{"compound": "hexagonal Ti6PtTe2", "space_group": "P-62m", "method": "HSE", "D(E) averaged from about 0.4 eV below to about 0.4 eV above EF [states/eV per atom]": 0.470}
{"compound": "monoclinic Cu2SnTe3", "space_group": "Cm", "method": "vdW-DF-cx", "D(E) averaged from about 0.4 eV below to about 0.4 eV above EF [states/eV per atom]": 0.231}
{"compound": "monoclinic CuAuAgIn", "space_group": "P21/m", "system": "superlattice, 2/2 stacking", "method": "r²SCAN", "D(E) averaged from about 0.4 eV below to about 0.4 eV above EF [states/eV per atom]": 0.300}
{"compound": "tetragonal YbMnSb2", "space_group": "P4/nmm", "system": "magnetic configuration: parallel", "method": "r²SCAN", "remark": "4f moments left out", "D(E) averaged from about 0.4 eV below to about 0.4 eV above EF [states/eV per atom]": 0.350, "spin polarization P close to the Fermi level [%]": -45.54, "highest spin moment of any atom [μ_B]": 4.018, "observed": "YbMnSb2 (orthorhombic Pnma): ordered moment = 3.17 μB (single crystal, for Mn, single-crystal neutron diffraction)"}